Calculated properties

Hf2Cu on AlP(110) by r2SCAN => interface energy per unit area 0.13 J/m2
tetragonal silver zinc phosphate (AgZnPO$_{4}$) [I$\bar{4}$, tetragonal] by r2SCAN => elastic stiffness C11 109 GPa, elastic stiffness C12 66.2 GPa, elastic stiffness C13 74.1 GPa, elastic stiffness C33 89.6 GPa, elastic stiffness C44 19.8 GPa, elastic stiffness C66 19.8 GPa
CaLaPtZn [Amm2] by r2SCAN => per-atom electron population of the occupied Zn(3d) states 10, normalized first moment of the occupied Zn 3d projected density of states about E$_{F}$ -7.44 eV
monoclinic Tl$_{2}$RbCs$_{3}$I$_{6}$ [C2/m, monoclinic] by r2SCAN+rVV10 => minimum thallium–iodine bond distance d$_{min}$ 3.54 Å, minimum rubidium–iodine bond distance d$_{min}$ 3.62 Å, minimum cesium–iodine bond distance d$_{min}$ 3.76 Å
trigonal PdRbCsC$_{2}$ [P3m1, trigonal] by r2SCAN => m$_{e}$* 0.54 m₀
LuTi2TaO8 [I-4m2] by r2SCAN => theoretical density 6.586 g/cm^3, nearest-neighbor distance averaged over all atoms 1.854 Å, lattice constant a 6.804 Å, unit-cell parameter c 6.315 Å, mean distance between the lutetium site and the 8 closest atoms 2.324 Å
Mg3Cr2O8 [C2221] by r2SCAN+U shifted to the HSE06 gap => calculated blueshift of the absorption onset from the bandgap 0.00 eV, E$_{onset}$ (direct absorption, α = 10/μm) 2.14 eV, direct-transition absorption coefficient α(589 nm) 0.00 per μm, maximum theoretical PV efficiency for a 0.5-micrometer-thick absorber (direct absorption only) 15.6 %
Cs3Ce2BiSe6 [No. 12] by HSE06 => calculated band-gap energy 3.13 eV
tetragonal SnGaCuNiLa [P4/nmm, tetragonal] by r2SCAN => principal EFG component V$_{zz}$ at the La site 3.02 ×10²¹ V/m², electric field gradient asymmetry η at the lanthanum nucleus 0.00, magnitude of e²qQ/h at the La site 15.0 MHz, highest La NQR frequency 3.22 MHz, principal EFG component V$_{zz}$ at the Ni site -1.40 ×10²¹ V/m², electric field gradient asymmetry η at the nickel nucleus 0.00
Zr3Al2 [P4/mbm] by r2SCAN => unscreened Drude plasma frequency ħω_p 4.26 eV, lowest bare plasma energy over all polarisations 2.89 eV, lowest plasmon energy ħω_pl 16.02 eV, solar absorptivity of the opaque material 47 %, luminous transmittance T$_{lum}$ for a 10 nm thin film 34 %, energy width ΔE of the hyperbolic window 0.00 eV
Cs3BS3 [P63/m] by PBEsol => ε$_{∞}$ (isotropic average) 2.479, n$_{∞}$ (orientational average) 1.575, birefringence n$_{∥}$ − n$_{⊥}$ relative to the optic axis -0.005
orthorhombic Nb$_{4}$Ge$_{2}$C [Pbam, orthorhombic] by r2SCAN => avg. Bader charge (Nb) 0.99 e, avg. Bader charge (Ge) -1.04 e, avg. Bader charge (C) -1.89 e
rock-salt AgCl [Fm-3m] by PBEsol (remark: without LO-TO splitting) => maximum zone-center phonon frequency (no LO-TO splitting) 116 cm-1 [expt.: highest zone-centre phonon = 119 cm⁻¹ (25 K, far-infrared reflection)]
hexagonal BiRb$_{2}$Cs$_{4}$Sb [P$\bar{6}$m2, hexagonal] by HSE06 => calculated minimum direct band gap 0.73 eV, calculated E$_{g}$ (with SOC) 0.25 eV, calculated E$_{g}$^dir (with SOC) 0.34 eV
Y$_{0.5}$Ca$_{0.5}$B$_{6}$ [Pm$\bar{3}$m, cubic], configurationally random alloy by r2SCAN => heat of mixing -9.1 meV per atom, regular solution parameter Ω -0.254 eV per shared site, theoretical density 3.10 g/cm^3, volume in excess of the Vegard's law prediction -0.3 %
RaGe7P12 [R-3] by r2SCAN => principal EFG component V$_{zz}$ at the Ra site -8.02 ×10²¹ V/m², electric field gradient asymmetry η at the radium nucleus 0.00
cubic AlRuMnTa [F$\bar{4}$3m, cubic] by r2SCAN => density of states at the Fermi level with spin-orbit coupling 0.50 per eV per atom, spin-orbit-corrected cohesive energy E$_{coh}$ 5.56 eV per atom
Ba2YAuO6 [Fm-3m], neutral Y-on-Au antisite, 40-atom cell, from the pure elements by HSE06 (remark: doubtful: it includes the strain energy of another functional's geometry) => E$_{f}$ -4.60 eV
orthorhombic Sn$_{7}$TiO$_{16}$ [Cmmm, orthorhombic], temperature: 300 by Boltzmann equation in PET-MAD, on a structure that the potential relaxed and DFT didn't => average phonon thermal conductivity at 300 K from Boltzmann transport with an ML potential 24.17 W/mK, BTE-calculated κ$_{latt}$ in the direction of easiest heat flow at 300 K (ML interatomic potential) 28.07 W/mK, lowest principal lattice thermal conductivity (LTC) at 300 K from a phonon BTE calculation with a machine learning potential (MLP) 21.04 W/mK, lattice thermal conductivity anisotropy ratio κ$_{max}$/κ$_{min}$ at 300 K (BTE, machine-learned potential) 1.33, average isotopically pure lattice thermal conductivity at 300 K (BTE, machine-learning potential) 25.04 W/mK, mean relative phonon linewidth at 300 K (BTE, machine-learning potential) 1.00 %
tetragonal RhCuSr$_{2}$O$_{6}$ [I4/m, tetragonal] by r2SCAN => average spin moment m$_{s}$ per Cu site including the moments it induces 1.42 μB, average spin moment m$_{s}$ per Rh site including the moments it induces 2.57 μB
orthorhombic CoCaC$_{2}$ [Amm2, orthorhombic] by derived from r2SCAN and from the RPA on formation and cohesion (on r2SCAN's orbitals) => RPA correction to the DFT formation energy 0.048 eV per atom
monoclinic SnSTe [C2/m, monoclinic] by r2SCAN+rVV10 => lowest optical phonon frequency at Γ (imaginary shown as negative) 60.47 cm-1
triclinic Zn$_{2}$MgBaF$_{8}$ [P$\bar{1}$, triclinic] by r2SCAN => hole mass along an axis tilted 10° from [110] 1.8 m₀, hole mass along an axis tilted 12° from [1$\bar{1}$$\bar{1}$] 4.9 m₀, hole mass along an axis tilted 6° from [1$\bar{1}$1] 48 m₀
monoclinic HfO2 [P21/c], Mg on Hf's site next to interstitial F by HSE06 (remark: Mg_Hf–F_i(-1) can rearrange into a lower defect; Mg_Hf–F_i can rearrange into a lower defect) => total magnetic moment in charge state -1 0 μB
hexagonal lanthanum tribromide [P6$_{3}$/m, hexagonal] by r2SCAN+rVV10 => E above hull 0.0 meV per atom, cohesion energy 4.47 eV per atom, theoretical density 5.08 g/cm^3 [expt.: cohesive energy = 4.32 eV per atom (heats of formation), density = 5.057 g/cm³ (298 K)]
orthorhombic ordered CsBr$_{0.8}$Cl$_{0.2}$ [Immm, orthorhombic] by r2SCAN+rVV10 => m$_{e}$* (DOS) 0.39 m₀, electron effective density of states (Nc) at 300 K 6e+18 cm⁻³, energy of the next conduction band above the lowest one 0.57 eV, valence-band hole effective mass 3.0 m₀, valence band DOS mass 13 m₀, effective density of states at the valence band edge at 300 K 1.2e+21 cm⁻³
CdAlBiTe [R3m], holes by HSE06+SOC => maximum PF/τ at 300 K 2.8 ×10¹⁰ W/(m K² s), maximum PF/τ at 600 K 9.2 ×10¹⁰ W/(m K² s), maximum PF/τ at 900 K 17 ×10¹⁰ W/(m K² s)
Cd2GeSiAs4 [I-4], Li on Cd's site, site 2c at 0 0.5 0.25, in the growth that favours it most by r2SCAN+rVV10 with HSE06 band edges => formation energy with the Fermi level at midgap 0.35 eV
orthorhombic Pt$_{2}$PdCaO$_{6}$ [Cmmm, orthorhombic], 300 K by r2SCAN => heat-carrier mean free path (median) 170 nm, median heat-carrier speed 3.1 km/s, median lifetime of heat-carrying phonons 44 ps
triclinic CrP$_{2}$O$_{7}$ [P$\bar{1}$, triclinic] by r2SCAN+U => net magnetization 0.20 μ_B/atom
Mg2Sn2AsP3 [C2], (11-1) surface, ending in MgSnAsP over MgSnP2, from the bulk band edges by HSE06 => surface IP 5.66 eV
amorphous LaAlO3, Ge on Al's site by HSE06 (remark: this method missed its lab check; a learned potential made the glass) => SD of vertical charge transition level from E$_{VBM}$ across defect sites (q: 0 → +1) 0.25 eV, SD of vertical charge transition level from E$_{VBM}$ across defect sites (q: 0 → -1) 0.23 eV, SD of vertical charge transition level from E$_{VBM}$ across defect sites (q: -1 → 0) 0.28 eV